First-principles data

At the r2SCAN level, Mg5Au (space group P-62m) shows an imaginary part of the interband dielectric function at 0.5 eV of 64, an imaginary part of the interband dielectric function at 0.75 eV of 26, an imaginary part of the interband dielectric function at 1 eV of 41, an imaginary part of the interband dielectric function at 1.25 eV of 66, an imaginary part of the interband dielectric function at 1.5 eV of 70 and an imaginary part of the interband dielectric function at 2 eV of 23.
According to r2SCAN+U, Ba2MnIrO6 (space group Fm-3m, cubic) has a rigidity modulus of 66.1 GPa, a modulus of elasticity of 170 GPa, a Poisson ratio (ν) of 0.29, a density of 7.55 g cm⁻³, a bulk modulus (K) of 132 GPa and a universal anisotropy of 0.21.
At the r2SCAN+rVV10 level, BiScSnO6 (space group P321) shows a net magnetization of 0.0 μB/atom.
According to PBEsol, Heusler Co2MnGa (space group Fm-3m, cubic) ((111)-plane biaxial strain: +1%) (remark: without LO-TO splitting) has a top zone-centre optical mode of 273 cm⁻¹. When Co2MnGa (Fm-3m) is measured, the highest zone-centre phonon is 260 cm⁻¹ (film, room-temperature infrared reflectance and transmittance).
According to r2SCAN+U, Ba2CaCuMn2F14 (space group C2/c, monoclinic) has an rms displacement of Ba along the a axis at 298 K of 0.095 Å, an rms displacement u_rms of Ba along [010] at T = 298 K of 0.103 Å, a 298 K rms displacement ⟨u_c²⟩^(1/2) of barium atoms of 0.100 Å, an rms displacement of Ca along the a axis at 298 K of 0.098 Å, an rms displacement u_rms of Ca along [010] at T = 298 K of 0.086 Å and a 298 K rms displacement ⟨u_c²⟩^(1/2) of calcium atoms of 0.086 Å.
According to r2SCAN, SrW4Ge (space group I4/mmm, tetragonal) has a net magnetization of 0.0 μB/atom.
According to r2SCAN+rVV10, C11H11NO4 (space group P-1, triclinic) has a number of 2p electrons per carbon atom in filled states of 2.6, a C 2p-band center vs. VBM (occupied states) of -5.26 eV, a number of 1s electrons per hydrogen atom in filled states of 0.6, a H 1s-band center vs. VBM (occupied states) of -6.20 eV, a number of 2p electrons per oxygen atom in filled states of 4.8 and an O 2p-band center vs. VBM (occupied states) of -3.68 eV.
According to mBEEF, Ca2LiZn3Al4 (space group P-4m2, tetragonal) has a formation energy from the elements of -0.2 eV/atom.
At the r2SCAN level, Ni5AlAs2 (space group Immm, orthorhombic) shows a C_abs/V of a small sphere in water (400–700 nm) of 21 μm²/μm³ and a C_abs/V of a small sphere in water (700–1350 nm) of 4.7 μm²/μm³.
At the HSE12s level, FeGa2S4 (space group P-42m, tetragonal) (remark: not the ground state) shows a net magnetization of 0.6 μB/atom.
At the r2SCAN with HSE06's shift level, amorphous Al75P18Ge7 oxide (remark: a learned potential made the glass) shows a theoretical Tauc gap energy ET of 5.416 eV and a refractive index n at λ = 633 nm of 1.638.
At the DD-RSH-CAM level, Mg3Cd3Se5Te (space group P3m1) (-0.8% uniaxial strain along [0001]) shows a theoretical minimum direct energy gap of 1.928 eV.